Simulation summary

1. CaLaIn6 (space group P4/mmm): r²SCAN nearest neighbours (Ca–In) 3.30 Å, nearest neighbours (In–In) 3.30 Å, nearest neighbours (La–In) 3.35 Å
2. RuTcZr2 (space group Fm-3m, No. 225): r²SCAN density 9.10 g/cm³, energy above competing phases -11 meV/atom, cohesive energy 6.58 eV/atom, states at Fermi level 0.41 per eV per atom
3. MgTa2Pd9 (space group P4/mmm): r²SCAN wavelength (dip in reflectance) 400 nm, reflectance (dip in reflectance) 58 %
4. Y4AsTe3 (space group I4/mmm): r2SCAN+rVV10 bulk modulus 70 GPa
5. CaTa2O3(PO4)2 (space group C2/c), holes: r2SCAN+SOC Seebeck coefficient at 900 K (doping 1e+18 per cm³) 813 μV/K, Seebeck coefficient at 900 K (doping 1e+19 per cm³) 615 μV/K, Seebeck coefficient at 900 K (doping 1e+20 per cm³) 417 μV/K, Seebeck coefficient at 900 K (doping 1e+21 per cm³) 228 μV/K
6. UCuC2 (space group P4/nmm), (100) surface, 5.2 Å film: r²SCAN density of states within about 0.2 eV of the Fermi level 0.626 states/eV per atom, spin polarisation near the Fermi level 17.82 %, largest spin moment on one atom 2.346 μB
7. Cu2SiSe2S (space group Cmc21), holes: r2SCAN+SOC (remark: The undoped crystal's own electrons and holes change the coefficient by 10 μV/K or more up to 10¹⁸ per cm³ at 900 K, and the second set's often at heavier doping and lower temperature too. Those values hang on the gap, and on giving electrons and holes the same relaxation time. r2SCAN usually makes a gap too narrow. HSE06 gives these bands a gap of 1.87 eV) Seebeck coefficient at 900 K (doping 1e+18 per cm³) 631 μV/K, Seebeck coefficient at 900 K (doping 1e+19 per cm³) 498 μV/K, Seebeck coefficient at 900 K (doping 1e+20 per cm³) 306 μV/K, Seebeck coefficient at 900 K (doping 1e+21 per cm³) 148 μV/K
8. ZnAgNiSr (space group R3m, No. 160): LDA calculated band gap 0.00 eV
9. CuAuAs2Te2 (space group P21/c): strained cells' stresses (r2SCAN+rVV10) longitudinal modulus, as AMSET was given it 62 GPa
10. NaBS2O8 (space group P2/c), interstitial H: DD-RSH-CAM transition level above valence band (+1/-1) 7.37 eV, transition level below conduction band (+1/-1) 4.40 eV
11. magnesium silicon phosphide (MgSiP2) (space group Pna21, No. 33): AM05 calculated band gap 1.80 eV [experiment: MgSiP2 (chalcopyrite, I-42d): band gap 2.34 eV (UV-vis-NIR transmittance)]
12. BaMg2Bi2 (space group I4/mmm): r2SCAN+rVV10 shifted to the HSE06 gap refractive index at long wavelengths 3.56, electronic permittivity 12.6, refractive index at 589 nm 5.01, birefringence at long wavelengths 0.442, birefringence at 589 nm 2.448, onset of direct absorption at 1 per μm 1.27 eV
13. SrPdAg4 (space group P-6m2): r²SCAN resistivity at 300 K 6.9 μΩ cm
14. LaRuAl11 (space group C2/m): r²SCAN volume 17.1 Å³/atom
15. AlGaMgTe4 (space group I-4, No. 82): r²SCAN lattice thermal conductivity along a at 300 K by the Boltzmann equation in r2SCAN 4.58 W/(m K), lattice thermal conductivity along b at 300 K by the Boltzmann equation in r2SCAN 4.58 W/(m K), lattice thermal conductivity along c at 300 K by the Boltzmann equation in r2SCAN 6.21 W/(m K), free path beyond which half of the heat is carried at 300 K by the Boltzmann equation in r2SCAN 93.2 nm, mean lattice thermal conductivity with one isotope of each element at 300 K by the Boltzmann equation in r2SCAN 5.25 W/(m K), share of the heat-carrying phonons' scattering that is by four-phonon collisions at 300 K by the Boltzmann equation in r2SCAN 8.6 %
16. IrNi2 (space group I4/mmm, No. 139): r²SCAN width of hyperbolic range 0.00 eV, mean interband ε2 from 800 to 2500 nm 64